NaNCS in R3m; GGA-PBEsol; atomic volume 19.5 Å3/atom; vs expt.: NaNCS (Pnma): volume 19.36 Å³/atom (diffraction)
cubic PbMoO3 in Pm-3m, No. 221, at 20 gigapascals; LDA; theoretical bandgap 0.00 eV
trigonal Ba2H2BrF in P3m1, No. 156; r²SCAN+rVV10, averaged at 300 K; average hole effective mass 1.30 m_0
orthorhombic CsTlF4 in Amm2, No. 38; r²SCAN; theoretical direct band gap 4.01 eV
RbNaCdO2 in Pnma; r²SCAN; theoretical bandgap 1.73 eV
monoclinic PdCr3O8 in C2/m, No. 12; r²SCAN; ρ 4.42 g cm⁻³; cohesion energy 4.80 eV atom⁻¹; D(EF) 0.22 per eV per atom
trigonal ordered Mg0.5Zn0.5Se in P3m1, No. 156; PET-MAD-S 1.6+D3(BJ) (machine-learned potential); incompressibility 55 GPa
monoclinic CaSc2S4 in P21/m, No. 11, temperature: 300; Boltzmann equation in PET-MAD, on a structure that the potential relaxed and DFT didn't; relative coherence contribution to the lattice thermal conductivity at room temperature (BTE, machine-learned potential) 6 %; relative weight of the four-phonon channel in the scattering of phonons that carry heat, from MLIP-based Boltzmann transport at room temperature 6 %; MFP below which phonons contribute 50% of κ_lat at room temperature (ML potential, BTE) 15.9 nm
rhombohedral NaYO2 in R-3m, No. 166; r²SCAN; E_compound − E_competing phases 10 meV/atom
tetragonal LaRu4Ir4Ga8 in I4/mmm, No. 139, pair: Ir Ru; a learned potential; MLIP-predicted minimum pair-swap energy ΔE_swap -0.28 eV; ML-potential energy of the most stable other small-cell ordering relative to this one -20 meV/atom
hexagonal EuIn2As2 in P63/mmc, No. 194; r²SCAN+rVV10; incompressibility 54 GPa
hexagonal Ni3PdIn2 in P-6m2, No. 187; GGA-PBE; DOS near EF (about ±0.2 eV) 0.848 states/eV per atom
orthorhombic RbCu2I3 in Cmcm, No. 63; r²SCAN; ρ 4.73 g cm⁻³; E_compound − E_competing phases 9 meV/atom; cohesion energy 2.76 eV atom⁻¹
trigonal Rb2ZrF6 in P-3m1, No. 164; SCAN; me* 3.52 m_0
monoclinic VSnS4 in P2/m, No. 10, 2D sheet, 2 ML; PBE+D3(BJ); cleavage energy 0.43 J/m^2
tetragonal Li3AsO4 in I-42m, No. 121; GGA-PBE; net magnetic moment μ 0.00 μB/atom
trigonal NaCa2N in P-3m1, No. 164; LDA; net magnetic moment μ 0.00 μB/atom
monoclinic SbBr3 in C2/m, No. 12, 2D sheet, 2 ML; PET-OMat-S+D3(BJ) (machine-learned potential); cleavage energy 0.18 J/m^2
orthorhombic Sr2AsCl in Pnma, No. 62; r²SCAN; atomic volume 30.4 Å3/atom
Zr2B2S in P63/mmc; GGA-PBE; net magnetic moment μ 0.00 μB/atom
C15 LuRh2 in Fd-3m, No. 227; r²SCAN; ρ 12.41 g cm⁻³; E_compound − E_competing phases -55 meV/atom; cohesion energy 5.86 eV atom⁻¹; D(EF) 0.51 per eV per atom
tetragonal RbCaBrCl2 in P4mm, No. 99; r²SCAN+rVV10; heat of formation -2.48 eV atom⁻¹
orthorhombic KCaICl2 in Cmcm, No. 63; r²SCAN+rVV10; atomic volume 31.3 Å3/atom
(001)-oriented orthorhombic PtCu4 surface in Immm, No. 71, d_slab = 6.5 Å; r²SCAN; DOS near EF (about ±0.2 eV) 0.417 states/eV per atom